* IrRh2Zn (I-4m2, no. 119): PBEsol+DMFT Sommerfeld parameter γ 6.936 mJ/(mol K²)
* MoInO4 (P21/c, no. 14): PBEsol+DMFT Sommerfeld parameter γ 24.540 mJ/(mol K²)
* V2Se (P4/nmm, no. 129): PBEsol+DMFT Sommerfeld parameter γ 7.212 mJ/(mol K²)
* RhNiCu2 (I-4m2, no. 119): PBEsol+DMFT Sommerfeld parameter γ 28.464 mJ/(mol K²)
* BaPd2InGe (P4/nmm), (100) surface, 9.0 Å film: PBEsol+DMFT Sommerfeld parameter γ 6.295 mJ/(mol K²)
* PdCoIn2 (Fm-3m, no. 225): PBEsol+DMFT Sommerfeld parameter γ 22.152 mJ/(mol K²)
* RuNi3Cu4 (Cmm2), +1.12% shear strain between [010] and [100]: PBEsol+DMFT Sommerfeld parameter γ 43.248 mJ/(mol K²)
* Pd3Pt3Ge8 (Pm, no. 6), Pm-ordered, unlike-pair fraction 75%: PBEsol+DMFT Sommerfeld parameter γ 10.89 mJ/(mol K²)
* NiSiP2 (P-4m2, no. 115), (001) plane strained biaxially by -1%: PBEsol+DMFT Sommerfeld parameter γ 4.140 mJ/(mol K²)
* ScTiFe2Re2 (Imm2, no. 44): PBEsol+DMFT Sommerfeld parameter γ 40.296 mJ/(mol K²)
* Mn3Si (Pmmn, no. 59): PBEsol+DMFT Sommerfeld parameter γ 31.676 mJ/(mol K²); vs expt.: Mn3Si (Fm-3m): Sommerfeld coefficient 68.8 mJ/(mol K²) (roughly, at low temperatures, from the heat capacity, on a polycrystal)
* ZrVSb (I4/mmm, no. 139): PBEsol+DMFT Sommerfeld parameter γ 5.151 mJ/(mol K²)
* RuPt2AgAl4 (R-3m, no. 166): PBEsol+DMFT Sommerfeld parameter γ 2.800 mJ/(mol K²)
* CoGe2 (Cmce, no. 64): PBEsol+DMFT Sommerfeld parameter γ 3.297 mJ/(mol K²)
* Ti2PdNi3Al2 (P3m1, no. 156), uniaxially strained by -1% along [1-100]: PBEsol+DMFT Sommerfeld parameter γ 17.928 mJ/(mol K²)
* YCo2P2 (I4/mmm): PBEsol+DMFT Sommerfeld parameter γ 29.515 mJ/(mol K²)